DFT results

When cubic EuCrAmSnO₆ (#216) is calculated with r2SCAN+U, the magnitude of the Cr quadrupole coupling constant is 1.52 MHz, the maximum chromium nuclear quadrupole resonance (NQR) frequency is 0.761 MHz, the EFG tensor eigenvalue V_zz for Sn is -0.96 ×10²¹ V/m², the quadrupole asymmetry parameter for tin is 0.00, the EFG tensor eigenvalue V_zz for O is 5.48 ×10²¹ V/m² and the quadrupole asymmetry parameter for oxygen is 0.21.
We ran r2SCAN meta-GGA on hexagonal RhNb₃S₆ (#182) and found that its density of electronic states at ε_F is 0.29 per eV per atom.
When cubic Pd₂AgTe (#225) is calculated with r2SCAN meta-GGA, the bulk modulus is 123 GPa.
When tetragonal SrMg₂InGa (#107) is calculated with r2SCAN meta-GGA, the ρλ product along the least favorable axis is 17.9 ×10⁻¹⁶ Ω m².
We ran r2SCAN+rVV10 on monoclinic CoC₄H₂O₄·3H₂O (#9) and found that its volume per atom is 9 Å³/atom.
We ran r2SCAN meta-GGA on cubic GdIrZn₄ (#216) and found that its energy above the ground-state hull is 2 meV/atom, its cohesive energy (E_coh) is 3.28 eV/atom, its D_calc is 10.92 g/cm³ and its formation energy with SOC is -0.438 eV/atom.
We ran r2SCAN+rVV10 on the rhombohedral CsNO₃(011̄5) surface (#160) and found that its surface energy γ is 0.2 J m⁻².
When tetragonal Pd₁₅AuBi₄ (#123) is calculated with r2SCAN meta-GGA, the absorption cross section per unit volume of a small sphere in water from 400 to 700 nm is 13 μm²/μm³ and the absorption cross section per unit volume of a small sphere in water from 700 to 1350 nm is 3.2 μm²/μm³.
We ran r2SCAN meta-GGA on monoclinic Pb₂Cu(BO₃)₂ (#14) and found that its max. phonon frequency is 1336 cm-1, its frequency of the highest longitudinal optical (LO) mode at the Γ point is 1335 cm-1, its average phonon frequency is 444 cm-1, its first-moment Debye temperature is 852 K, its largest gap in the vibrational density of states (VDOS) is 249 cm-1 and its zero-point vibrational energy is 82.6 meV/atom.
When K3Cu3Th2S7 (Cmcm) (on the r2SCAN structure) is calculated with an optimally tuned hybrid with spin-orbit coupling, the computed lowest direct bandgap is 2.79 eV. As measured, K3Cu3Th2S7 (Cmcm) has an optical gap of 2.49 eV (at an unstated temperature, by optical spectroscopy).
We ran r2SCAN+rVV10 on monoclinic Tl₃Ce₂YS₆ (#12) and found that its total magnetic moment per atom is 0.2 μ_B/atom.
We ran PET-OMat-S (machine-learned potential) on TiAg2In (P2/m) and found that its formation energy is 0.0 eV/atom.
We ran r2SCAN+U on monoclinic MnTaO₄ (#12) and found that its total magnetic moment per atom is 0.0 μ_B/atom.
When Sr3Rh2Zn4 (C2/m) is calculated with r2SCAN meta-GGA, the EFG tensor eigenvalue V_zz for Rh is 3.11 ×10²¹ V/m² and the quadrupole asymmetry parameter for rhodium is 0.02.
When TaSeTe (P3m1) is calculated with HSE06+D3(BJ), the computed VBM–CBM gap is 0.0 eV.
When spinel MgSc₂Se₄ (#227) is calculated with r2SCAN meta-GGA, the formation energy is -1.8 eV/atom.
We ran r2SCAN meta-GGA on Cu3Au-type Mn₃Sb and found that its shear elastic modulus is 43.0 GPa, its modulus of elasticity is 107 GPa, its Poisson ratio is 0.25, its D_calc is 7.31 g/cm³, its bulk modulus B is 70.5 GPa and its universal elastic anisotropy index is 0.05.
We ran r2SCAN+rVV10 on rhombohedral V₂CAs₂ (#166) and found that its D_calc is 5.92 g/cm³.
When Pd2Au2Zn3 (C2/m) is calculated with r2SCAN meta-GGA, the CIELAB lightness L* is 83, the CIELAB a* (+ red, − green) is 2, the CIELAB b* is 8 and the chroma (C*_ab) is 9.
We ran PET-OMat-S (machine-learned potential) on orthorhombic Sc₂Ir₂Zn (#71) (remark: without LO-TO splitting) and found that its highest-frequency Γ mode without LO–TO splitting is 262 cm-1.
When hexagonal BaPd₆Sn₄ (#187) is calculated with r2SCAN meta-GGA, the EFG tensor eigenvalue V_zz for Ba is -1.72 ×10²¹ V/m², the quadrupole asymmetry parameter for barium is 0.00, the magnitude of the Ba quadrupole coupling constant is 9.82 MHz and the maximum barium nuclear quadrupole resonance (NQR) frequency is 4.91 MHz.
When Ag2In2Ga (C2/m) is calculated with r2SCAN meta-GGA, the energy width ΔE of the hyperbolic window is 0.00 eV and the interband ε_2 averaged over 800–2500 nm is 57.
When tetragonal Ag₄PuF₁₀ (#87) is calculated with r2SCAN meta-GGA, the magnitude of the Ag spin magnetic moment with spin-orbit coupling is 0.29 Bohr magnetons, the magnitude of the Pu spin magnetic moment with spin-orbit coupling is 3.26 Bohr magnetons and the total spin magnetic moment with spin-orbit coupling is 1.91 μB per formula unit.
When TaAu8 (I4/mmm) is calculated with r2SCAN meta-GGA, the EFG tensor eigenvalue V_zz for Ta is -18.4 ×10²¹ V/m², the quadrupole asymmetry parameter for tantalum is 0.00, the magnitude of the Ta quadrupole coupling constant is 1409 MHz and the maximum tantalum nuclear quadrupole resonance (NQR) frequency is 302 MHz.